formula, symmetry, experiment, theory, remark, result
NiRhSe4, "P2/m, #10", -, r2SCAN meta-GGA, -, largest atomic moment 0.99 μB; magnetisation 0.00 T; size of the spin polarisation at Fermi level 0.00 %; lead of parallel spins over the best other order -44.4 meV per magnetic atom
La3VO6, "Cmc21, #36", -, HSE06 hybrid DFT, -, largest atomic moment 1.44 μB; magnetisation 0.15 T; lead of parallel spins over the best other order 0.0 meV per magnetic atom
Li2MgTc2O6, "P21, #4", -, r2SCAN meta-GGA, -, largest atomic moment 1.30 μB; magnetisation 0.00 T
AmSiO4, I41/amd, -, r2SCAN meta-GGA, the magnetic order is undecided, largest atomic moment 4.65 μB; magnetisation 0.77 T; lead of parallel spins over the best other order 0.0 meV per magnetic atom
half-Heusler MnCoSb, "F-43m, #216", saturation moment per atom = 1.33 μB (C1b), r2SCAN meta-GGA, -, largest atomic moment 3.69 μB; magnetisation 0.73 T; size of the spin polarisation at Fermi level 68 %; lead of parallel spins over the best other order 9 meV per magnetic atom
Mn2BeB7, Pm, -, r2SCAN meta-GGA, -, largest atomic moment 0.83 μB; magnetisation 0.00 T; size of the spin polarisation at Fermi level 0.00 %; lead of parallel spins over the best other order -5.4 meV per magnetic atom
LiV2Mo4N8, "Pbam, #55", -, r2SCAN meta-GGA, -, largest atomic moment 1.08 μB; magnetisation 0.00 T; size of the spin polarisation at Fermi level 0.00 %; lead of parallel spins over the best other order -38 meV per magnetic atom
Rb17Fe5O16, "Cm, #8", -, r2SCAN+U, the magnetic order is undecided, largest atomic moment 3.70 μB; magnetisation 0.07 T; lead of parallel spins over the best other order -109 meV per magnetic atom
ZrCoPd2, P4/mmm, -, r2SCAN meta-GGA, the magnetic order is undecided, largest atomic moment 1.32 μB; magnetisation 0.15 T; size of the spin polarisation at Fermi level 85 %; lead of parallel spins over the best other order 2 meV per magnetic atom
CdMnSn2O7, "Cmcm, #63", -, r2SCAN meta-GGA, -, largest atomic moment 2.31 μB; magnetisation 0.00 T; lead of parallel spins over the best other order -16 meV per magnetic atom
K3Na2Sr3Nb4Mo4O24, P4/mmm, -, r2SCAN meta-GGA, -, largest atomic moment 0.67 μB; magnetisation 0.01 T; size of the spin polarisation at Fermi level 6 %; lead of parallel spins over the best other order -55 meV per magnetic atom
UAu4, "I4/m, #87", -, r2SCAN meta-GGA, -, largest atomic moment 2.43 μB; magnetisation 0.00 T; size of the spin polarisation at Fermi level 0.00 %; lead of parallel spins over the best other order -59 meV per magnetic atom
CdCoCr4S8, F-43m, -, r2SCAN meta-GGA, -, largest atomic moment 2.74 μB; magnetisation 0.41 T; lead of parallel spins over the best other order -44.5 meV per magnetic atom
ScCoNiSn, F-43m, -, r2SCAN meta-GGA, -, largest atomic moment 1.58 μB; magnetisation 0.38 T; size of the spin polarisation at Fermi level 52 %; lead of parallel spins over the best other order 30.8 meV per magnetic atom
AgTaSb2Te6, P-3, -, r2SCAN+rVV10, the magnetic order is undecided, largest atomic moment 0.37 μB; magnetisation 0.00 T; size of the spin polarisation at Fermi level 0.00 %; lead of parallel spins over the best other order -4 meV per magnetic atom
Hf4CoN2, "Cmcm, #63", -, r2SCAN meta-GGA, the magnetic order is undecided, largest atomic moment 0.79 μB; magnetisation 0.00 T; size of the spin polarisation at Fermi level 0.00 %; lead of parallel spins over the best other order -1 meV per magnetic atom
Sc3In5, Cmmm, -, r2SCAN meta-GGA, -, largest atomic moment 0.26 μB; magnetisation 0.00 T; size of the spin polarisation at Fermi level 0.00 %; lead of parallel spins over the best other order -8 meV per magnetic atom
Cs4CoFe4AlGe6O24, "P-1, #2", -, r2SCAN+U, the magnetic order is undecided, largest atomic moment 3.76 μB; magnetisation 0.10 T
GdNbSiN4, "P21/c, #14", -, r2SCAN meta-GGA, -, largest atomic moment 6.88 μB; magnetisation 0.00 T; lead of parallel spins over the best other order -2 meV per magnetic atom
CuCdFeSnO5, Pmn21, -, r2SCAN+U, -, largest atomic moment 3.84 μB; magnetisation 0.00 T; lead of parallel spins over the best other order -176 meV per magnetic atom
MgMnCr4O8, "F-43m, #216", -, r2SCAN+U, -, largest atomic moment 4.00 μB; magnetisation 0.00 T; lead of parallel spins over the best other order -26 meV per magnetic atom
LiMgMn2GeAs, Pmma, -, r2SCAN meta-GGA, -, largest atomic moment 3.68 μB; magnetisation 0.00 T; size of the spin polarisation at Fermi level 0.00 %; lead of parallel spins over the best other order -272.2 meV per magnetic atom
Co13Cu2, "P-1, #2", -, r2SCAN meta-GGA, -, largest atomic moment 2.07 μB; magnetisation 1.75 T; size of the spin polarisation at Fermi level 68 %; lead of parallel spins over the best other order 76 meV per magnetic atom
CsRb2Fe8Te8, "Immm, #71", -, r2SCAN meta-GGA, -, largest atomic moment 3.14 μB; magnetisation 0.00 T; size of the spin polarisation at Fermi level 0.00 %; lead of parallel spins over the best other order -108 meV per magnetic atom
Ag4NiIr3(SO4)8, "P-1, #2", -, r2SCANh, the magnetic order is undecided, largest atomic moment 1.74 μB; magnetisation 0.02 T
Li2Mn2GaTe5, "P21, #4", -, r2SCAN meta-GGA, -, largest atomic moment 4.26 μB; magnetisation 0.34 T; size of the spin polarisation at Fermi level 100 %; lead of parallel spins over the best other order 13 meV per magnetic atom
LiFeGeO4, "Pnma, #62", -, r2SCAN+U, -, largest atomic moment 3.99 μB; magnetisation 0.00 T; lead of parallel spins over the best other order -82 meV per magnetic atom
C1b MnPtSb, -, "ordered moment = 4.02 μB (for Mn, XMCD sum rules), saturation magnetisation = 0.691 T (bulk value, approximate)", r2SCAN meta-GGA, -, largest atomic moment 4.13 μB; magnetisation 0.81 T; size of the spin polarisation at Fermi level 43 %; lead of parallel spins over the best other order 123 meV per magnetic atom
V3Mn4Ga, "Im-3m, #229", -, BEEF-vdW, -, largest atomic moment 1.23 μB; magnetisation 0.25 T; size of the spin polarisation at Fermi level 78 %
ScCr2As2, P4/nmm, -, r2SCAN+rVV10, -, largest atomic moment 3.38 μB; magnetisation 0.00 T; size of the spin polarisation at Fermi level 0.00 %; lead of parallel spins over the best other order -330 meV per magnetic atom
La3Sn2, "P4/mbm, #127", -, r2SCAN meta-GGA, -, largest atomic moment 0.20 μB; magnetisation 0.06 T; size of the spin polarisation at Fermi level 7 %; lead of parallel spins over the best other order 32 meV per magnetic atom
B20 CoGe, -, -, r2SCAN meta-GGA, the magnetic order is undecided, largest atomic moment 0.50 μB; magnetisation 0.00 T; size of the spin polarisation at Fermi level 0.00 %; lead of parallel spins over the best other order -3 meV per magnetic atom